DFT results

Calculations on C12Cl8N4O2 (space group C2/m, No. 12) with r2SCAN+D4 yield a mean atomic volume of 15.9 Å^3/atom.
Calculations on Rb2BiF5 (space group Pnma, No. 62) with r2SCAN yield a mean atomic volume of 18.6 Å^3/atom.
With r2SCAN, we obtain for Zr2BN (space group R-3m, No. 166) (spin-paired calculation) a mean atomic volume of 13.3 Å^3/atom.
Experimentally, Pb7O4(BO3)Br3 (C2/c) has a volume of 21.17 Å³/atom (293 K, diffraction). Calculations on Pb7O4(BO3)Br3 (space group C2/c, No. 15) with HSE06+D3 yield a mean atomic volume of 20.6 Å^3/atom.
Calculations on delafossite YCuO2 (space group R-3m) with HSE06 yield a mean atomic volume of 15.3 Å^3/atom.
As measured, NaFe2Mo3O12 (P-1) has a volume of 14.37 Å³/atom (293 K, diffraction). Calculations on NaFe2Mo3O12 (space group P-1, No. 2) with r2SCAN+U yield a mean atomic volume of 14.6 Å^3/atom.
With MACE-MPA-0 (machine-learned potential), we obtain for LiTiPt2 (space group P4/mmm, No. 123) a mean atomic volume of 14.6 Å^3/atom.
As measured, La2Zn17 (R-3m) has a volume of 16.89 Å³/atom (diffraction). Calculations on La2Zn17 (space group R-3m, No. 166) with r2SCAN yield a mean atomic volume of 16.3 Å^3/atom.
With r2SCAN, we obtain for K3Sr5Ge4Ta4O24 (space group P-6m2, No. 187) a mean atomic volume of 12.3 Å^3/atom.
With HSE06, we obtain for Tl3SeO4F (space group I4/mcm) a mean atomic volume of 19.7 Å^3/atom.
With PET-OMAD-S (machine-learned potential), we obtain for VWBC (space group Pm, No. 6) a mean atomic volume of 9.2 Å^3/atom.
With r2SCAN+rVV10, we obtain for Ge2SeS (space group P21/m) a mean atomic volume of 22.3 Å^3/atom.